Calculated properties

Within DFT (r2SCAN), Ra2LuNpO6 (space group Fm-3m) is found to have a volume per atom of 16.6 Å³ per atom.

Ag2AuSb (space group P4/mmm) was studied in DFT (r2SCAN), where its volume per atom equals 19.3 Å³ per atom.

Within DFT (r2SCAN), KNb4O5F (space group P4/mmm) is found to have a volume per atom of 13.2 Å³ per atom. In the lab, it shows a volume of 13.15 Å³/atom (diffraction).

Na3Ce3US8 (space group R-3m) was studied in r2SCAN+rVV10, where its volume per atom equals 25.8 Å³ per atom.

NiZr2Te4 (space group Pm) (ISPIN = 1) was studied in DFT (r2SCAN), where its volume per atom equals 29.7 Å³ per atom.

orthorhombic IrSi was studied in PET-MAD-S 1.6 (machine-learned potential) (remark: doubtful: it relaxed to a cell whose proportions differ from the given one's by over 8%), where its volume per atom equals 14.4 Å³ per atom. In the lab, it shows a volume of 13.99 Å³/atom (diffraction).

Within HSE06+D3, HgCdTe2 (space group Pna21) is found to have a volume per atom of 33.5 Å³ per atom.

Within PET-OMAD-S (machine-learned potential), In4N2PAs (space group Pm) is found to have a volume per atom of 20.8 Å³ per atom.

Within DFT (r2SCAN), Ni4Pt3Zn (space group C2) is found to have a volume per atom of 12.8 Å³ per atom.

Fe3PdAs8 (space group P2/m) was studied in DFT (r2SCAN), where its volume per atom equals 16.1 Å³ per atom.

Within rev-vdW-DF2, Mn2Cl2BrI (space group R3m) is found to have a volume per atom of 26.0 Å³ per atom.

Within DFT (r2SCAN), InScGaAl2N5 (space group Cm) is found to have a volume per atom of 12.3 Å³ per atom.

Within rev-vdW-DF2, CuAs2O6 (space group P-1) (uniaxially strained by -0.8% along [010]) is found to have a volume per atom of 13.8 Å³ per atom.

Within DFT (PBEsol), Co2N (space group Cmmm) is found to have a volume per atom of 8.9 Å³ per atom. In experiments on Co2N (Pnnm), the volume is 9.52 Å³/atom (diffraction).

Within r2SCAN+rVV10, WRu2Ni (space group P4/mmm) (+1% uniaxial strain along [001]) is found to have a volume per atom of 13.2 Å³ per atom.

Within r2SCAN+rVV10, Na2LiInSb2 (space group Ibam) is found to have a volume per atom of 26.8 Å³ per atom.

Within PET-OMat-S (machine-learned potential), Gd2Co2Si5Ge (space group Amm2) is found to have a volume per atom of 16.2 Å³ per atom.

Within r2SCAN+rVV10, C9H20Cl2N2O5Pt (space group P-1) is found to have a volume per atom of 9.1 Å³ per atom.

Within r2SCAN+U+rVV10, K2TlMnBr6 (space group P-1) is found to have a volume per atom of 31.4 Å³ per atom.

Within r2SCAN-L, SrMgSn2Se4 (space group Cmmm) is found to have a volume per atom of 26.4 Å³ per atom.

Within DFT (PBEsol), In3PSb2 (space group I-4m2) is found to have a volume per atom of 31.3 Å³ per atom.

Within r2SCAN+rVV10, SrAl4Te7 (space group Pmn21) is found to have a volume per atom of 34.0 Å³ per atom.

Within DFT (PBEsol), MnNi2Al3 (space group P4/mmm) is found to have a volume per atom of 12.0 Å³ per atom.

Within DFT (r2SCAN), YPt2CuGa (space group I-4m2) is found to have a volume per atom of 17.8 Å³ per atom.